Q: What does r2SCAN give for VRhPt<sub>2</sub> in #38?
A: The μ_Rh is -0.46 μB.

Q: What does r2SCAN give for AlCr<sub>2</sub>Se<sub>4</sub> in #227?
A: The μ_Al is 0.06 μB, the μ_Cr is 3.28 μB and the μ_Se is -0.08 μB.

Task: estimate the r2SCAN result for Ta<sub>4</sub>Fe<sub>2</sub>N in #227.
Answer: μ_Fe 2.37 μB

Q: What does r2SCAN+rVV10 give for Na<sub>2</sub>BiPuSe<sub>4</sub> in #10?
A: The μ_Pu is 4.82 μB.

Q: What does r2SCAN give for Y<sub>6</sub>CoGa<sub>2</sub> in #189?
A: The μ_Co is -1.04 μB and the μ_Ga is -0.08 μB.

Task: estimate the r2SCAN result for V<sub>3</sub>CrRh in #12.
Answer: μ_Cr 1.47 μB

Task: estimate the r2SCAN+rVV10 result for C22H32CuF2N4O6 in P-1.
Answer: μ_Cu 0.63 μB

Task: estimate the r2SCAN result for ytterbium stannate in #227.
Answer: μ_Yb 0.90 μB
Measurements on it find an ordered moment of 1.1 μB (for Yb, at 0.052 K, by neutron diffraction, on a powder).

Q: What does r2SCAN give for FeNi<sub>15</sub>Sb<sub>4</sub> in #123?
A: The μ_Fe is 3.24 μB.

Q: What does r2SCAN give for AcNpO4 in C2/c?
A: The μ_Np is 1.78 μB.

Q: What does r2SCAN give for Mg<sub>2</sub>MnNpO<sub>8</sub> in #65?
A: The μ_Mn is 2.09 μB and the μ_Np is 0.07 μB.

Q: What does r2SCAN give for CsNaPuF<sub>6</sub> in #163?
A: The μ_Pu is 3.50 μB.

Q: What does r2SCAN+U give for Tl<sub>2</sub>MoF<sub>6</sub> in #164?
A: The μ_Mo is 1.12 μB.

Q: What does r2SCAN+U give for NpAmO3 in Pnma?
A: The μ_Np is 2.81 μB and the μ_Am is 5.97 μB.

Task: estimate the r2SCAN result for KNiNp2S4 in Cmcm.
Answer: μ_Ni -0.61 μB and μ_Np 3.47 μB

Q: What does r2SCAN+rVV10 give for Gd[B(OH)4](SO4)·2H2O in P21/m?
A: The μ_Gd is 6.89 μB.